formula	space group	case	method	result	expt.
Li2 Mn1 N2	#72	-	r2SCAN	atomic volume 10.0 Å³/atom	-
zinc-blende GaN	F-43m	-	PET-OMAD-S (machine-learned potential)	G_VRH 99.98 GPa; Young's modulus E in the Hill approximation 252.9 GPa; C11 260.4 GPa; C12 138.8 GPa; C44 139.5 GPa; highest Γ-point phonon frequency of the simulation cell 656.2 cm-1	C11 = 285 GPa (4.7 K, picosecond acoustics); GaN (F-43m): Young's modulus = 293 GPa (film, Berkovich nanoindentation), C12 = 149 GPa (film, 515 nm, 295 K, surface Brillouin scattering), C44 = 157.7 GPa (film, 515 nm, 295 K, surface Brillouin scattering); GaN (P63mc): shear modulus = 123 GPa (isotropic average of measured elastic constants)
Cr1 Na3 O4	#121	-	r2SCAN	density ρ 2.64 g/cc; atomisation energy per atom 4.23 eV atom⁻¹	-
Ca1 S1 Se4 Zn4	#44	-	r2SCAN	effective mass of electrons 0.19 m0	-
Ba3 Fe1 O4	#176	-	r2SCAN+U	E_form -2.53 eV atom⁻¹	-
zinc-blende ZnSe	F-43m	+2.4% biaxial strain in the (001) plane	PBEsol	softest optical mode frequency at q = 0 (negative if unstable) 200.1 cm-1; mean κ_lat (T = 300 K) 17.03 W/m-K; κ_L perpendicular to c at room temperature 17.29 W/m-K; κ_ph ∥ c at room temperature 16.51 W/m-K; directionally averaged lattice thermal conductivity at room temperature without isotope scattering 17.93 W/m-K	unstrained ZnSe (F-43m): thermal conductivity = 19 W/(m K) (300 K); unstrained ZnSe (sphalerite, F-43m): thermal conductivity = 19 W/(m K)
rocksalt LaTe	-	-	AM05	atomic volume 32.9 Å³/atom	volume = 33.32 Å³/atom (diffraction)
Br1 Cl1 In2	#38	2D form, thickness 1 layer	GLLB-SC	effective mass of electrons 0.36 m0	-
Cs4 Pb9	#107	-	HSE06	theoretical smallest direct gap 1.45 eV	-
Pd	Fm-3m	+1.2% uniaxial strain along [001]	LDA	atomic volume 14.1 Å³/atom	unstrained Pd (Fm-3m): volume = 14.71 Å³/atom (diffraction)
Ca1 Hf1 Li2 O4	#13	-	r2SCAN	theoretical band gap 5.33 eV	-
Ga1 O1 Ti2	#194	-	r2SCAN+rVV10	plasma frequency maximized over polarization directions 3.06 eV; difference between the maximum and minimum plasma frequencies 1.02 eV	-
As1 Bi4 Br1 Se4	#12	-	PBE+D3(BJ)	density ρ 7.635 g/cc; nearest-neighbor distance averaged over all atoms 2.889 Å; lattice parameter along the a axis 18.97 Å; lattice constant b 4.146 Å; unit-cell parameter c 7.271 Å; cell angle beta (conventional cell) 96.39 degrees	-
Hg1 Na3	#194	-	r2SCAN	theoretical band gap 0.00 eV	-
Na8 O3 S1	#221	-	r2SCAN+rVV10	enthalpy of mixing ΔH_mix from the Fm-3m end members Na2O and Na2S 69.79 meV atom⁻¹	-
B1 In1 N2	#166	-	r2SCAN, averaged at 300 K	direction-averaged hole mass 0.757 m0	-
rock-salt BaSe	Fm-3m	-	PBEsol	hole effective mass (harmonic mean over directions) 0.440 m0; G_VRH 23.15 GPa; Young's modulus E in the Hill approximation 58.29 GPa; C11 94.57 GPa; C12 13.16 GPa	-
Bi1 Cd1 I1 O2	#107	-	r2SCAN+D4	magnetic moment 0.00 μ_B/atom	-
Be1 Ni2 Si1	#4	-	PBE	density ρ 6.23 g/cc; ΔE vs. competing phases -42 meV atom⁻¹; atomisation energy per atom 4.98 eV atom⁻¹; density of states at the Fermi level 0.27 per eV per atom	-
AgGaBr4	I41/a	-	r2SCAN+rVV10	static dielectric constant ε_0 7.0	-
Cl4 Cu1 Ga1	#112	-	HSE06	theoretical band gap 3.81 eV	-
N1 Pd2 Sr2	#47	-	r2SCAN	density ρ 6.18 g/cc; ΔE vs. competing phases 118 meV atom⁻¹; density of states at the Fermi level 0.44 per eV per atom	-
Cu1 Ir1	#187	-	PET-OMat-S (machine-learned potential)	E_form 0.11 eV atom⁻¹	-
ilmenite-type MnGeO3	R-3	-	r2SCAN+U	maximum on-site magnetic moment 4.16 μB; magnetization 0.00 T; FM stabilisation energy against the most favourable competing order -41 meV per magnetic atom	ordered moment = 4.6 μB (for Mn, 4.2 K, time-of-flight neutron powder diffraction)